Simulation summary

| formula | space group | case | lab value | functional | result |
|---|---|---|---|---|---|
| GaAsO4 | I-4 | - | - | r2SCAN | bulk over shear modulus 1.62; longitudinal sound speed 3.58 km/s; transverse sound speed 2.08 km/s; mean sound speed 2.31 km/s; Debye temperature 272 K; minimum lattice thermal conductivity 0.67 W/(m K) |
| Au4Y5La | P4/mmm | - | - | r2SCAN | absorption of a small sphere in water (400 to 700 nm) 30 μm²/μm³; absorption of a small sphere in water (700 to 1350 nm) 5.7 μm²/μm³ |
| Cu3In | Pmmn | - | - | r2SCAN | electrons per atom (filled shells, Cu 3d) 9.8; band centre from the Fermi level (filled shells, Cu 3d) -3.20 eV; electrons per atom (filled shells, In 5s) 1.3; band centre from the Fermi level (filled shells, In 5s) -6.36 eV; electrons per atom (filled shells, In 5p) 2.8; band centre from the Fermi level (filled shells, In 5p) -3.68 eV |
| LaBaO2Cl | P4mm | - | - | r2SCAN+rVV10 | quadrupole coupling size (La) 95.7 MHz; highest NQR line (La) 20.5 MHz; field gradient Vzz (O) 1.06 ×10²¹ V/m²; field gradient's asymmetry (O) 0.09; quadrupole coupling size (O) 0.653 MHz; highest NQR line (O) 0.196 MHz |
| RuCo2Cr | P4/mmm | - | - | r2SCAN | Curie temperature 1790 K; mean field temperature 2100 K; magnon bandwidth 711 meV |
| beta-tungsten diphosphide | - | - | volume 14.64 Å³/atom (diffraction) | MS-B86bl | volume 14.6 Å³ per atom |
| ThGeO4 | I41/a | - | bulk modulus 184 GPa (scheelite) | r2SCAN | bulk modulus 189 GPa |
| CaSrNF (11-20) surface | R3m | 9.0 Å thick film | - | r2SCAN+SOC | surface ionization energy 2.61 eV |
| TaYCa2O6 | I4/m | - | - | r2SCAN | nearest neighbours (Ta–O) 1.97 Å; nearest neighbours (Y–O) 2.17 Å; nearest neighbours (Ca–O) 2.49 Å |
| Al3La9O2 (0001) surface | P-3m1 | terminated by La3Al over O | - | r2SCAN | work function 2.98 eV |
| Mo2VTa3 | P4/mmm | - | - | PBEsol | energy of formation -0.12 eV per atom |
| Zr2S3Cl | R-3m | - | - | G₀W₀@r2SCAN | narrowing of the bands at the Fermi level by G0W0 from r2SCAN 2 %; occupied bandwidth by G0W0 from r2SCAN 0.79 eV; quasiparticle weight Z at the Fermi level by G0W0 from r2SCAN 0.62 |